First-principles data

Compound, Space group, Case, Theory, Remark, Result, lab value
PtZn2 intermetallic, P-3m1, constrained to the PtAu2 lattice, r²SCAN, -, D(E) averaged from about 0.2 eV below to about 0.2 eV above EF 0.443 states/eV per atom; average vF 7.600 10⁵ m/s, -
Fr2NaTlF6, Fm-3m, -, r²SCAN, -, bulk elastic modulus 38 GPa, -
cryolite-type Na3GaF6, -, "(001) surface plane, top layer Na, then F", r²SCAN, -, calculated surface band gap 6.75 eV, -
La2NiIr3Ga4 intermetallic, P-4m2, -, r²SCAN, -, La 5d orbital occupancy per atom 2.0; centroid of the occupied La 5d PDOS (EF = 0) -3.00 eV; La 4f orbital occupancy per atom 0.2; centroid of the occupied La 4f PDOS (EF = 0) -2.01 eV; Ni 3d orbital occupancy per atom 8.9; centroid of the occupied Ni 3d PDOS (EF = 0) -1.91 eV, -
V2O5, Cmcm, "interstitial H, in equilibrium with the phases into which the crystal would decompose", r²SCAN+rVV10 with HSE06 band edges, further charges may be stable, "formation energy (charge +1, Fermi level at VBM) -1.78 eV; formation energy (charge 0, Fermi level at VBM) 1.20 eV; formation energy (charge -1, Fermi level at VBM) 5.89 eV", -
cubic Sc2O3, Ia-3, vacancy-nitrogen pair (V(O)–N(O)), HSE06, shallow levels aren't counted, lowest charge at which the defect is stable -1 e, -
Hf3S4 (hafnium sulfide), Cmmm, -, r²SCAN, -, plasma energy 5.35 eV; r.m.s. Fermi speed 7.15 ×10⁵ m/s; resistivity–mean free path product (ρλ) 13.4 ×10⁻¹⁶ Ω m²; minimum plasma frequency 4.91 eV; maximum plasma frequency 6.12 eV; electrical resistivity times electron mean free path (ρ·λ) for transport along the best axis 10.8 ×10⁻¹⁶ Ω m², -
Li4CaBi2, R-3m, -, PBEsol, -, ΔEf -0.7 eV atom⁻¹, -
YCuW2O8 (yttrium copper tungsten oxide), P-1, "copper-site cobalt, growth conditions most conducive to defect formation", r²SCAN with HSE06 band edges, further charges may be stable, "formation energy (charge +2, Fermi level at VBM) 0.90 eV; formation energy (charge +1, Fermi level at VBM) 0.14 eV; formation energy (charge 0, Fermi level at VBM) 1.59 eV", -
Hf5Al3C (hafnium aluminum carbide), P63/mcm, (11-22) surface plane, r²SCAN, -, WF 3.8 eV, -
MgFe(CO3)2, P-1, at 300 kelvin, r²SCAN+U, -, cubic anharmonic force as a percentage of the harmonic force at classical thermal displacements 13; percentage contribution of four-phonon processes to the scattering of heat-carrying phonons 8; wave-like tunneling share of κL in percent 3, -
Ta3WS7Se, Cm, "sulfur-site nitrogen (site 6 of 7), 1 in every 21 substituted", r²SCAN+rVV10, -, substitution energy E_sub 1.4 eV, -
cubic Laves phase PrMg2, -, -, r²SCAN, -, EFG Vzz (Pr) 0.00 ×10²¹ V/m²; EFG Vzz (Mg) 0.74 ×10²¹ V/m²; EFG asymmetry parameter η at the Mg site 0.00; Mg NQCC (absolute value) 3.55 MHz; highest ν_NQR(Mg) 1.07 MHz, -
K2Fe(SeO4)2·2H2O, P-1, -, r²SCAN+U, -, conduction-band density-of-states effective mass 0.59 m₀; Nc at 300 K 1.1e+19 per cm³; E(next same-spin CB) − E(lowest CB) 1.04 eV; density of states effective mass of holes 26 m₀; effective DOS Nv (T = 300 K) 3.3e+21 per cm³; valence-band separation Ev1 − Ev2 within the VBM spin channel 1.29 eV, -
KCeP4O12, P21, -, r²SCAN+U, -, spontaneous magnetization 0.046 T, -
BiScS3 (bismuth scandium sulfide), P21/m, -, r²SCAN+rVV10, -, mass-specific isochoric heat capacity at 298 K 0.328 J/(g K), -
fluoborite (Mg3(BO3)F3), -, -, r²SCAN, -, shear modulus G 67 GPa; E 169 GPa, -
BiInTe (bismuth indium telluride), Pnma, holes, r²SCAN with spin–orbit coupling, "The undoped crystal's own electrons and holes change the coefficient by 10 μV/K or more up to 10¹⁹ per cm³ at 600 K and up to 10²⁰ at 900 K, and the second set's often at heavier doping and lower temperature too. Those values, of which some even have their sign reversed, hang on the gap, and on giving electrons and holes the same relaxation time. r2SCAN usually makes a gap too narrow. HSE06 gives these bands a gap of 0.37 eV", peak thermoelectric power factor per relaxation time at 300 K 7.5 ×10¹⁰ W/(m K² s); peak thermoelectric power factor per relaxation time at 600 K 17 ×10¹⁰ W/(m K² s); peak thermoelectric power factor per relaxation time at 900 K 23 ×10¹⁰ W/(m K² s), -
Ta4CN, P-3m1, -, PBEsol, -, "basal-plane resistivity scaling figure of merit (ρ0λ) 12.13 10⁻¹⁶ Ω m²; bulk resistivity × MFP, c direction 9.761 10⁻¹⁶ Ω m²; Poisson's ratio from the Hill-averaged bulk and shear moduli 0.286; polycrystalline longitudinal sound velocity 5.501 km s⁻¹; S-wave velocity of the polycrystalline material 3.012 km s⁻¹; Debye characteristic temperature from elastic data 421.1 K", -
Ca2N, R-3m, -, vdW-DF2, -, ΔEf -0.9 eV atom⁻¹, -
monolayer In2Se3-tet stacked on monolayer GaS, -, -, r²SCAN+rVV10 with HSE06 band edges, -, electron barrier from GaS into In2Se3-tet -0.460 eV, -
CaMgF4 (calcium magnesium fluoride), I41md, -, GAM, -, modulus of rigidity (Hill average) 26.17 GPa; Young's modulus E in the Hill approximation 70.23 GPa; formation energy referenced to the P42/mnm phases of MgF2 and CaF2 34.85 meV per atom; Poisson's ratio from the Hill-averaged bulk and shear moduli 0.342; polycrystalline longitudinal sound velocity 6.214 km s⁻¹; S-wave velocity of the polycrystalline material 3.048 km s⁻¹, -
cubic ZrO2 (110)/trigonal BaSb2O6 (10-12) junction, -, -, r²SCAN+rVV10 with HSE06 band edges, -, hole barrier from ZrO2 into BaSb2O6 0.75 eV; electron barrier from BaSb2O6 into ZrO2 0.88 eV, -
Pm-3m VRh3(111) on P63/mmc Mg(0001), -, -, r²SCAN+rVV10, -, separation work 3.23 J/m^2; minimum distance across the interface d_min 2.53 angstrom; ΔΦ (VRh3 relative to Mg) 1.17 eV, -
Mn6Fe7 intermetallic, R-3m, -, r²SCAN, -, maximum on-site magnetic moment 3.80 μB; spontaneous magnetization 0.00 T; magnitude of the spin polarisation of the Fermi-level density of states 0.00 %, -
CsZnP (cesium zinc phosphide), P63/mmc, -, rSCAN, -, calculated lowest direct bandgap 1.014 eV, -
cinnabar HgTe, -, "tellurium on the mercury site, growth conditions most conducive to defect formation", r²SCAN+rVV10 with HSE06 band edges, further charges may be stable, E_form (EF at midgap) 0.72 eV, -
Ti8C5 (titanium carbide), R-3m, at 300 kelvin, r²SCAN, -, cubic anharmonic force as a percentage of the harmonic force at classical thermal displacements 12; percentage contribution of four-phonon processes to the scattering of heat-carrying phonons 1; wave-like tunneling share of κL in percent 0.00, -
AgPdF5 (silver palladium fluoride), Immm, -, r²SCAN, -, R(450 nm) 38 %; R(550 nm) 37 %; R(633 nm) 33 %; R(650 nm) 32 %, -
B-Ta2O5, C2/c, -, HSE06, -, calculated direct gap Eg^dir 4.94 eV; calculated band gap in the presence of spin-orbit coupling 4.70 eV; calculated Eg^dir (with SOC) 4.92 eV, "Ta2O5 (Amm2): band gap = 4.0 eV (powder, diffuse reflectance); Ta2O5 (phase not stated): band gap = 3.9 eV"
K2YO6I, Fm-3m, (001)-plane biaxial strain: +3%, MACE-MPA-0 (machine-learned potential), -, frequency of the lowest Γ-point optical mode (negative values denote imaginary frequencies) 95.28 cm⁻¹, -
Ta2MoTc2 intermetallic, Cmmm, -, r²SCAN, -, net magnetic moment μ 0.0 μB per atom, -